First-principles data

| compound | symmetry | functional | remark | result | lab value |
|---|---|---|---|---|---|
| As2 Cd4 I3 | Pa-3, cubic | r2SCANh | - | calculated direct band gap 2.29 eV | - |
| Ca1 Cl8 Na2 Pu1 | P2/m, monoclinic | DFT-HSE06 | - | calculated direct band gap 1.99 eV | - |
| Ba2 H4 Pd1 | Pnma, orthorhombic | DFT-HSE06 | - | calculated direct band gap 2.46 eV; calculated band gap with SOC 2.33 eV | - |
| F2 Fe2 O1 Se2 Sr2 | I4/mmm, tetragonal | DFT-r2SCAN | - | calculated direct band gap 0.64 eV | - |
| EuHBr | P4/nmm | DFT-HSE06 | - | calculated direct band gap 2.55 eV | - |
| C<sub>6</sub>H<sub>16</sub>O<sub>4</sub>SSn | P-1, triclinic | DFT-HSE06 | - | calculated direct band gap 6.27 eV; calculated band gap with SOC 6.17 eV; calculated smallest direct gap including spin–orbit coupling (SOC) 6.27 eV | - |
| Na3GaCr2O6 | C2/m | DFT-HSE06 | - | calculated direct band gap 5.31 eV | - |
| K2 Li2 S1 Se1 | P4mm, tetragonal | DFT-r2SCAN | - | calculated direct band gap 3.46 eV | - |
| Tl2PrPmSe4 | P2/m | DFT-HSE06 | 4f levels left out | calculated direct band gap 1.76 eV; calculated band gap with SOC 1.58 eV; calculated smallest direct gap including spin–orbit coupling (SOC) 1.72 eV | - |
| Ag3 P1 Se4 | Pmn2<sub>1</sub>, orthorhombic | GW (G0W0@r2SCAN) | - | calculated direct band gap 1.61 eV; QP weight at the VBM 0.76; quasi-particle pole strength at the conduction band bottom 0.78; calculated band gap with SOC 1.44 eV; calculated smallest direct gap including spin–orbit coupling (SOC) 1.61 eV | - |
| S6 Sb1 Si2 Tl1 | C2/c, monoclinic | DFT-HSE06 | - | calculated direct band gap 2.88 eV; calculated band gap with SOC 2.74 eV | - |
| Cd1 Lu1 Rb1 Se3 | Cmcm, orthorhombic | DFT-HSE06 | - | calculated direct band gap 3.01 eV; calculated band gap with SOC 2.88 eV; calculated smallest direct gap including spin–orbit coupling (SOC) 2.88 eV | - |
| Cd1 F6 Na1 Rb2 | Fm-3m, cubic | DFT-HSE06 | - | calculated direct band gap 0.29 eV | - |
| Rb2C2O4 | P21/c | DFT-HSE06 | - | calculated direct band gap 6.10 eV; calculated band gap with SOC 6.04 eV | - |
| BeS | P42/mnm | DFT-HSE06 | - | calculated direct band gap 4.94 eV; calculated band gap with SOC 4.29 eV | BeS (F-43m): band gap = 5.5 eV |
| C8H16Br4S4Sn | Cmcm | DFT-HSE06 | - | calculated direct band gap 2.39 eV; calculated band gap with SOC 2.38 eV; calculated smallest direct gap including spin–orbit coupling (SOC) 2.39 eV | - |
| orthorhombic LaLuO<sub>3</sub> | - | DFT-HSE06 | - | calculated direct band gap 6.36 eV; mass density 8.20 g cm⁻³; formation energy with respect to competing phases 9 meV per atom | optical gap = 5.6 eV (at an unstated temperature, on a single crystal) |
| Fr3MnBr5 | I4/mcm | DFT-HSE06 | - | calculated direct band gap 4.62 eV; calculated band gap with SOC 4.45 eV | - |
| α-Mg<sub>3</sub>N<sub>2</sub> | - | GW (G0W0@r2SCAN) | - | calculated direct band gap 3.29 eV; QP weight at the VBM 0.75; quasi-particle pole strength at the conduction band bottom 0.81 | band gap = 2.8 eV |
| F1 Hg1 I1 | P2<sub>1</sub>/m, monoclinic | DFT-HSE06 | - | calculated direct band gap 1.93 eV; calculated band gap with SOC 1.52 eV; calculated smallest direct gap including spin–orbit coupling (SOC) 1.65 eV | - |
| Bi2 Br1 O4 Pr1 | P4/mmm, tetragonal | DFT-HSE06 | 4f levels left out | calculated direct band gap 2.88 eV; calculated band gap with SOC 1.97 eV | - |
| As1 B1 O4 | C222<sub>1</sub>, orthorhombic | DFT-HSE06 | - | calculated direct band gap 6.38 eV | - |
| Cs<sub>2</sub>NaTbBr<sub>6</sub> elpasolite | - | DFT-HSE06 | 4f levels left out | calculated direct band gap 5.49 eV | - |
| Ga1 S8 W4 | F-43m, cubic | DFT-HSE06 | - | calculated direct band gap 0.67 eV | - |
| Li3 Rb1 S4 Ti1 | P-43m, cubic | HSEsol | - | calculated direct band gap 4.22 eV; calculated band gap with SOC 3.90 eV; mass density 2.02 g cm⁻³; formation energy with respect to competing phases 36 meV per atom | - |
| LiSrAuS2 | P2/c | DFT-HSE06 | - | calculated direct band gap 3.36 eV; calculated band gap with SOC 2.90 eV; calculated smallest direct gap including spin–orbit coupling (SOC) 3.23 eV | - |
| Sr(OH)2·H2O | Pmc21 | r2SCAN+rVV10 | - | calculated direct band gap 5.04 eV | - |
| Lu1 Te2 Tl1 | R-3m, rhombohedral | DFT-HSE06 | - | calculated direct band gap 2.14 eV; calculated band gap with SOC 0.91 eV | - |
| RbThS2F | P21/m | DFT-HSE06 | - | calculated direct band gap 3.95 eV; calculated band gap with SOC 3.91 eV; calculated smallest direct gap including spin–orbit coupling (SOC) 3.93 eV | - |
| Br1 Pu1 S1 | Pmmn, orthorhombic | r2SCAN+rVV10 | - | calculated direct band gap 0.72 eV | - |
| Ga1 O6 Sc3 | Cmc2<sub>1</sub>, orthorhombic | DFT-r2SCAN | - | calculated direct band gap 4.64 eV | - |
| B1 CaPo | - | HSE06+D3 | - | calculated direct band gap 2.69 eV; calculated band gap with SOC 1.05 eV; mass density 6.31 g cm⁻³; formation energy with respect to competing phases -442 meV per atom | density = 6.04 g/cm³ (halite type) |